{"formula": "C14 TiCr2", "sg": "P63/mmc", "measured": "volume = 14.05 Å³/atom (diffraction)", "xc": "DFT-r2SCAN", "atomic volume [Å3/atom]": 13.2}
{"formula": "rocksalt magnesium selenide", "sg": "Fm-3m", "case": "uniaxial strain ε = -3% along [111]", "xc": "DFT (LDA)", "atomic volume [Å3/atom]": 19.8}
{"formula": "In3GaAs4", "sg": "P-43m", "xc": "r2SCAN+rVV10", "atomic volume [Å3/atom]": 28.7}
{"formula": "BPO4", "sg": "F-43m", "measured": "BPO4 (P3121): volume = 9.48 Å³/atom (diffraction)", "xc": "WC", "atomic volume [Å3/atom]": 13.6}
{"formula": "orthorhombic Mg2Pd2Zn", "sg": "Immm", "xc": "optB88-vdW", "atomic volume [Å3/atom]": 17.8}
{"formula": "rhombohedral CoNi2AuAl4", "sg": "R-3m", "xc": "DFT-r2SCAN", "atomic volume [Å3/atom]": 12.8}
{"formula": "Cd5Se4Te", "sg": "R3m", "xc": "DFT-r2SCAN", "atomic volume [Å3/atom]": 30.1}
{"formula": "orthorhombic ScMg5Pd2", "sg": "Immm", "xc": "DFT-r2SCAN", "atomic volume [Å3/atom]": 19.6}